Y2OS2 (P2_1/c, No. 14)
functional: r²SCAN
energy above hull (E_hull): 11 meV/atom
cohesive energy (E_coh): 6.35 eV atom⁻¹
D_calc: 4.43 g/cm3

SnMgGe2O6 (R3, No. 146), freestanding sheet, 3 layers
functional: rVV10
remark: doubtful: this method may have relaxed the cell to another structure than the given one
cleavage energy E_cl: 0.5 J m⁻²

AuLaO3 (P2_1/m, No. 11)
functional: r²SCAN
⟨q_Bader⟩(La): 2.19 e
⟨q_Bader⟩(Au): 1.13 e
⟨q_Bader⟩(O): -1.11 e

MnBa2TeO6 (Fm-3m, No. 225)
functional: PET-OMat-S (machine-learned potential)
cell volume per atom: 14 Å³ per atom
measured: volume 13.91 Å³/atom (diffraction)

Cu2As2O7 (C2/c, No. 15)
functional: LMBJ
remark: not the ground state
maximum spin magnetic moment on a single atom: 0.850 μB

BaBe2Si2O7 (Pmn21), Si vacancy
functional: r2SCAN with HSE06 band edges
remark: further charges may be stable
number of unpaired electrons in the -4 charge state: 0.00

CsNaCdO2 (C2/m)
functional: GGA-PBEsol
cell volume per atom: 19 Å³ per atom

CaY2O4 (Cmcm), Mg on Y's site
functional: r2SCAN with HSE06 band edges
number of unpaired electrons in the +2 charge state: 1
number of unpaired electrons in the +1 charge state: 0.00
number of unpaired electrons in the 0 charge state: 1
number of unpaired electrons in the -1 charge state: 0.00

wurtzite CoO, neutral V_O, O-rich
functional: r2SCAN+U
total magnetic moment change ΔM: 0.0 μB

Mg2SnGeP4 (I-4), P 2p3/2 core level
functional: HSE
binding energy relative to the valence band maximum: 127.50 eV

AlNaSe2 (I-42d, No. 122), -0.8% uniaxial strain along [110]
functional: GGA-PBEsol
cell volume per atom: 26 Å³ per atom
measured: unstrained AlNaSe2 (C2/c): volume 24.88 Å³/atom (diffraction)

Li2KCsTe2 (P4mm, No. 99)
functional: HSE
computed E_g: 2.9 eV

SmCuSn (P63mc), holes
functional: HSE
S (900 K, doping 1e+18 cm⁻³): -27 uV/K
S (900 K, doping 1e+19 cm⁻³): -27 uV/K
S (900 K, doping 1e+20 cm⁻³): -24 uV/K
S (900 K, doping 1e+21 cm⁻³): 15 uV/K

TiMo2Se6 (C2/m, No. 12)
functional: rev-vdW-DF2
remark: doubtful
electronic density of states near the Fermi level (within about 0.2 eV): 0.282 states/eV per atom

La6Ge2PTe3 (C2/m, No. 12)
functional: r2SCAN+rVV10
cell volume per atom: 32 Å³ per atom

Nb12PdAl3 (Pmmm)
functional: r²SCAN
interband imaginary permittivity ε″ at 3 eV: 19
interband imaginary permittivity ε″ at 5 eV: 11